Calculated properties

1. cubic barium yttrium tantalate: r²SCAN magnetic moment per atom 0.00 Bohr magnetons per atom
2. cubic perovskite caesium calcium fluoride (#221): PET-OMAD-S (machine-learned potential) isotropic shear modulus μ (Hill approximation) 29.90 GPa, isotropic Young's modulus in the Voigt–Reuss–Hill (VRH) scheme 75.41 GPa, elastic stiffness constant C11 106.1 GPa, elastic stiffness constant C12 25.88 GPa, elastic stiffness constant C44 24.51 GPa, Poisson's ratio (Voigt–Reuss–Hill average) 0.261 [observed: shear modulus 30.6 GPa (Voigt average of measured elastic constants), C11 102 GPa, C12 25.3 GPa, C44 25.5 GPa]
3. cubic Sc6ZnAlN2 (#225): r²SCAN magnetic moment per atom 0.00 Bohr magnetons per atom
4. hexagonal neodymium(III) hydroxide, spin-paired calculation: r²SCAN+rVV10 cell volume per atom 9.4 Å3/atom
5. rhombohedral barium calcium carbonate (#167): r²SCAN magnetic moment per atom 0.00 Bohr magnetons per atom
6. tetragonal CsRuPt3P2 (#129): GGA-PBEsol minimum plasma frequency over all directions 0.40 eV, maximum plasma frequency over all directions 3.81 eV, RMS Fermi velocity vF,rms 4.43 10⁵ m/s, product of bulk resistivity and electron mean free path 24.5 10⁻¹⁶ Ω m², resistivity–mean free path product along the most favorable axis 16.4 10⁻¹⁶ Ω m², current spin polarization P (majority minus minority) 0.0 %
7. trigonal GaAlHfS5 (#164): r²SCAN+rVV10 electron density-of-states effective mass 1.79 m_e, lightest principal electron mass 0.36 m_e, interband spacing to the next-higher band at the electron band edge 0.17 eV, density of states effective mass of holes mdh 1.04 m_e, mh* along the lightest direction 0.36 m_e, energy separation to the next band at the valence band maximum 0.00 eV
8. ThCr2Si2-type PrNi2As2: r²SCAN (remark: 4f moments left out) magnetic moment per atom 0.00 Bohr magnetons per atom
9. monoclinic KBiHf2O6 (#8): r²SCAN calculated density 8.46 g cm⁻³, cohesive energy of the solid 6.16 eV atom⁻¹
10. KH (Fm-3m): GGA-PBE bulk modulus K 14 GPa [observed: bulk modulus 15.6 GPa (powder, high-pressure X-ray diffraction)]
11. tetragonal lithium chlorite (#138): r²SCAN+rVV10 calculated density 2.26 g cm⁻³, formation energy ΔEcp relative to the most competing phases 252 meV atom⁻¹, cohesive energy of the solid 3.00 eV atom⁻¹
12. Si: silicon with 3 Si added, structure dfad23: PBEsol energy change from the start 0.57 eV
13. moissanite-6H (carborundum), +3% [0001] uniaxial strain: GGA-PBE hole effective mass (harmonic mean over directions) 0.720 m_e [observed: unstrained SiC (6H, P63mc): hole mass 1 m_e (single overall value)]
14. rock-salt lithium chloride (#225), +2.4% (001) biaxial strain: PET-OMat-S (machine-learned potential) cell volume per atom 17.5 Å3/atom [observed: unstrained LiCl (Fm-3m): volume 17.00 Å³/atom (diffraction)]
15. cubic TiVRe2 (#225): r²SCAN bulk modulus K 273 GPa
16. rhombohedral magnesium carbodiimide (#166), -1.2% (0001) biaxial strain: HSE06@PBE theoretical minimum vertical band gap 5.958 eV